DFT results

Sc₃Fe₂Ga₆ (Pnma) / r²SCAN / ρλ along the worst axis 71.8 ×10⁻¹⁶ Ω m²
MgO (Fm-3m), Ti on Mg's site / r²SCAN / (2+/+) CTL above the VBM 2.60 eV / (+/0) CTL above the VBM 4.23 eV
L12 ScAl₃ (Pm-3m), iron at an interstitial site / r²SCAN / E_b of one added Fe atom -0.56 eV / excess volume of the cell with one added Fe atom over the pristine cell 14.4 Å3 / change in total magnetization of the cell upon insertion of one Fe atom 1.51 μB
C₄N₄S₄Cl₂ (Pbca) / r2SCAN+rVV10 / volume per atom 17 Å³/atom; vs expt.: volume = 17.42 Å³/atom (293 K, diffraction)
La5Sn11 (Immm) / r²SCAN / density of states at the Fermi level with spin-orbit coupling 0.46 per eV per atom
MgPuO₄ (P2₁/c) / r2SCAN+U / V_zz at the Mg nucleus -2.87 ×10²¹ V/m² / EFG asymmetry parameter η at the Mg site 0.12 / Mg quadrupolar coupling constant C_Q (absolute value) 13.8 MHz / frequency of the uppermost Mg NQR line 4.13 MHz
SnSO4 (Pnma) / r2SCAN+rVV10 / G 16.5 GPa / E-modulus 41.7 GPa / Poisson's ratio ν 0.26 / mass density 4.31 g/cm3 / bulk modulus 26.4 GPa / Ranganathan–Ostoja-Starzewski anisotropy index 0.82; vs expt.: density = 4.15 g/cm³ (experimental, not X-ray)
LiTlHg2S4 (I-42m) / r2SCAN+rVV10 / volume per atom 24 Å³/atom
CoPd₂Pt (P4/mmm) / r²SCAN / site-projected magnetic moment of Co 2.27 μB / site-projected magnetic moment of Pd 0.36 μB / site-projected magnetic moment of Pt 0.16 μB
MnTiGeO₆ (P4₂nm) / r2SCAN + spin-orbit coupling / MAE/V -0.14 MJ/m³ / MCA energy -0.076 meV per magnetic atom / spin magnetization 0.40 T
zinc-blende CuCl (F-43m) / PBE0 / K_0 47 GPa; vs expt.: bulk modulus = 39.3 GPa (sphalerite)
amorphous Si77H12N11 at 2.346 g/cm³ / r2SCAN+rVV10 (remark: a learned potential made the glass; this method failed its lab check; its conductivities tend to be low) / Allen–Feldman thermal conductivity κ_AF at 300 K 0.695 W/m·K / thermal diffusivity κ/(ρc) at 300 K 0.391 mm²/s
Ni₂SnP (Pnma) / r²SCAN / number of electrons in occupied 3p states per P atom 3.7 / centroid of the occupied P 3p PDOS (E_F = 0) -4.85 eV
Sr₃AlAs₃ (Cmce), carbon substitutional on arsenic, Wyckoff site 8f, x = 0, y = 0.21, z = 0.4, optimal growth conditions for forming this defect / r2SCAN+rVV10 with HSE06 band edges / E_form (E_F at midgap) 1.77 eV
a-Si₀.₇₈B₀.₂₂OxNy (N/(N+O) = 0.45) / r2SCAN+rVV10 (remark: a learned potential made the glass; the cells have voids) / compressional wave velocity 7.63 km/s / S-wave velocity 4.42 km/s
PtSnTe (Pca2₁), iodine substitutional on tellurium, in the growth environment that most promotes this defect / r2SCAN with HSE06 band edges (remark: further charges may be stable) / formation energy E_f of the defect with charge +1 for a Fermi level at the top of the valence band 1.03 eV / formation energy E_f of the defect with charge 0 for a Fermi level at the top of the valence band 1.19 eV